r2SCAN + SOC predicts that C22H27Cl2NSn (space group C2, no. 5) has a bandgap (r2SCAN, SOC included) of 4.46 eV.

DFT (r2SCAN) predicts that Th3MoN6 (space group Cmc21) has an electron m* (∥ c) of 2.3 m₀, an electron effective mass along [100] of 3.6 m₀ and a me*[010] of 3.8 m₀.

r2SCAN+rVV10 gives CsYMgI6 (cesium yttrium magnesium iodide) (space group P312, no. 149) a Cs 5p electron count per atom (filled states) of 6.0, a Cs 5p-band center vs. VBM (occupied states) of -7.22 eV, an Y 4d electron count per atom (filled states) of 1.7, an I 5p electron count per atom (filled states) of 5.5 and an I 5p-band center vs. VBM (occupied states) of -1.13 eV.

DFT (r2SCAN) predicts that AgCrZrS4 (silver chromium zirconium sulfide) (space group P2/m, no. 10) (remark: without LO-TO splitting) has an ω_max(Γ) of 358 1/cm.

r2SCAN+U gives kotoite-type trinickel diborate(011) (top layer O, then NiO) a specific surface energy of 0.88 J/m2.

r2SCAN+rVV10 gives amorphous 76.5SiO2-23.5Y2O3 (mol%) (remark: a learned potential made the glass) a mass density of 3.53 g/cm3.

DFT (r2SCAN) gives intermetallic Pd7Ir (space group Fm-3m, no. 225) (remark: without LO-TO splitting) an ω_max(Γ) of 234 1/cm.

DFT (r2SCAN) gives Sc2Pt3CuSi4 (scandium platinum copper silicide) (space group P-4m2, no. 115) a nearest-neighbour Pt–Si distance of 2.35 Å, a nearest-neighbour Cu–Si distance of 2.42 Å and a nearest-neighbour Sc–Si distance of 2.92 Å.

DFT (r2SCAN) predicts that intermetallic Ni4Cu3Sn (space group Pmma, no. 51) has an average Ni Bader charge of -0.13 e, an average Cu Bader charge of 0.01 e and an average Sn Bader charge of 0.50 e.

r2SCAN+rVV10 with HSE06 band edges predicts that a vacancy on the Al sublattice in Ba2AlSbSe5 (space group Cmc2_1, no. 36) (remark: further charges may be stable) has a ZPL (e⁻ capture at q = -2) of 1.23 eV, a relaxation energy for electron capture in charge state -2 of 0.47 eV, a mean energy of the phonons coupled to electron capture by a center of charge -2 of 15 meV, a Huang–Rhys factor (lower bound) for electron capture in the -2 charge state of 31.6, a classical CC-diagram barrier to nonradiative electron trapping by a defect of charge -2 of 0.31 eV and a photoluminescence peak energy for radiative recombination of a conduction-band electron with the defect in charge state -2 of 0.76 eV.

DFT (PBEsol) predicts that LiPdH (lithium palladium hydride) (space group P4/mmm, no. 123) has a density of states within about 0.4 eV of the Fermi energy of 0.142 states/eV per atom.

r2SCAN+rVV10 gives potassium pentachlorooxorhenate(V) (space group Pnma, no. 62) a formation energy relative to the convex hull of 28 meV atom⁻¹, a cohesive energy of 3.82 eV atom⁻¹, a ρ of 3.55 g/cm3 and a formation energy per atom including spin-orbit coupling of -1.675 eV atom⁻¹.

hybrid DFT (HSE06) gives SrBiO2Br (space group Cmcm, no. 63) an ε∞ of 3.98, an index of refraction of 1.99, a refractive index anisotropy (Δn) of 0.150, a sub-bandgap reflectance of 0.110 and an electronic contribution to the polarizability of 12.6 Å³ per formula unit.

DFT (r2SCAN) gives La2Rh3Ir3B4 (lanthanum rhodium iridium boride) (space group P2/m, no. 10) a product of resistivity and electron mean free path along the least favourable axis of 26.1 ×10⁻¹⁶ Ω m².

HSE06 on a learned potential's paths gives migration of the Pr vacancy in PrCrTeO6 (space group P-31c, no. 163) (ion charge: 3, path: the easiest) an activation barrier for hopping of 3.79 eV.

Boltzmann equation in r2SCAN gives TiMoN2 (titanium molybdenum nitride) (space group P6_3/mmc, no. 194) (temperature: 300) a mean relative phonon linewidth at 300 K (BTE, r2SCAN) of 2.89 % and a fraction of the phonon thermal conductivity carried by interband tunneling at 300 K (r2SCAN BTE) of 4.36 %.

DFT (r2SCAN) predicts that SrGeOS (space group Pbcm, no. 57) has a Fröhlich coupling constant α for electrons of 1.79, a polaron binding energy for electrons of 82 meV, an electron polaron mass of 1.0 m₀, a hole Fröhlich coupling constant of 3.00, a binding energy E_pol of a hole polaron of 143 meV and a hole polaron effective mass of 3.9 m₀.

r2SCAN+rVV10 predicts that BaPd2Sb2 (barium palladium antimonide) (space group I4/mmm, no. 139) (remark: has imaginary modes) has a maximum imaginary frequency in the phonon spectrum (given as negative) of -37 1/cm and a high-frequency edge of the phonon DOS of 166 1/cm.

DFT (r2SCAN) predicts that HfZr2Ni2AuZn3 (space group Amm2, no. 38) has a reflectivity at 450 nm of 56 %, a reflectivity at 550 nm of 60 %, a reflectivity at 633 nm of 59 % and a reflectivity at 650 nm of 57 %.

r2SCAN+rVV10 gives C12H14CuN4O5 (space group C2, no. 5) an elastic constant C44 of 10.2 GPa, an elastic constant C55 of 13.6 GPa, an elastic constant C66 of 8.7 GPa, an elastic constant C15 of 10.4 GPa, an elastic constant C25 of 4.2 GPa and an elastic constant C35 of -8.9 GPa.

r2SCAN with HSE06 band edges gives a substitutional Eu impurity at the Sm site in samarium orthoborate (space group P-1, no. 2) (2i site, fractional coordinates 0.44, 0.22, 0.81, growth regime where this defect forms most readily) a defect formation energy ΔHD,q (q = +1, EF = EV) of 0.14 eV, a defect formation energy ΔHD,q (q = 0, EF = EV) of 0.03 eV, a defect formation energy ΔHD,q (q = -1, EF = EV) of 3.98 eV and a defect formation energy ΔHD,q (q = -2, EF = EV) of 10.59 eV.

r2SCAN+rVV10 gives CaCl2·4H2O (space group P2_1/c, no. 14) a formation energy relative to the convex hull of 19 meV atom⁻¹, a cohesive energy of 3.75 eV atom⁻¹ and a ρ of 1.67 g/cm3. When CaCl2(H2O)4 (triclinic, P-1) is measured, the density is 1.83 g/cm³.

hybrid DFT (HSE06) predicts that Ca4PdO6 (space group R-3c) has a lattice thermal conductivity (LTC) along the highest-LTC direction, HSE06-BTE, 300 K of 5.02 W/m·K.

hybrid DFT (HSE06) gives delafossite copper(I) gallium oxide (space group R-3m, no. 166) (+0.75% uniaxial strain parallel to [11-20]) a cell parameter a of 2.985 Å, a c lattice constant of 17.16 Å, a ρ of 6.190 g/cm3, an average nearest-neighbor distance ⟨dNN⟩ of 1.891 Å, a minimum first-shell coordination distance d_min of Cu of 1.859 Å and a longest Cu–X distance (X = first-shell neighbor) of 1.859 Å. In experiments on unstrained CuGaO2 (R-3m), the density is 6.034 g/cm³ (X-ray). In experiments on unstrained CuGaO2 (R-3m), a = 3.028, c = 17.112 Å (diffraction).

DFT (r2SCAN) predicts that intermetallic LaMgPtAl (space group Cmc2_1, no. 36) has an average QTAIM atomic volume of La of 24.0 Å³, an average QTAIM atomic volume of Mg of 7.6 Å³, an average QTAIM atomic volume of Pt of 36.9 Å³ and an average QTAIM atomic volume of Al of 19.0 Å³.

PBEsol + SOC predicts that intermetallic Ir2NbAl (space group P4/mmm, no. 123) has a ħω_ph at 50% of cumulative ρ(77 K) of 14 meV.

r2SCAN+U predicts that LiWP2O7 (space group P2_1, no. 4) has a ΔEf of -2.36 eV atom⁻¹.

DFT (r2SCAN) predicts that intermetallic Y2Cd3Pb3 (space group Pmmm, no. 47) has a ΔEf of -0.39 eV atom⁻¹.

DFT (r2SCAN) predicts that Cs2Mg(SeO4)2·6H2O (space group P21/c) has a shear modulus of 8 GPa and an E of 23 GPa.

DFT (r2SCAN) predicts that VW3Cr2 (space group P4/mmm) has an average V Bader charge of 0.77 e, an average W Bader charge of -0.41 e and an average Cr Bader charge of 0.24 e.

r2SCAN with HSE06 band edges gives a vacancy on the O sublattice in Sr6ZrO8 (strontium zirconium oxide) (space group Fm-3m, no. 225) (24e Wyckoff site, (x, y, z) = (0.21, 0, 0)) (remark: further charges may be stable) a zero-phonon line (ZPL) for hole capture at q = +1 of 2.73 eV, a mean phonon energy of the q → q + 1 hole-capture transition with q = +1 of 44 meV and a peak photon energy emitted if hole capture by the +1 charge state is radiative of 1.79 eV.

r2SCAN+rVV10 gives Sr3Au2As4 (strontium gold arsenide) (space group C2/m, no. 12) a reflectivity at 450 nm of 42 %, a reflectivity at 550 nm of 41 %, a reflectivity at 633 nm of 44 % and a reflectivity at 650 nm of 43 %.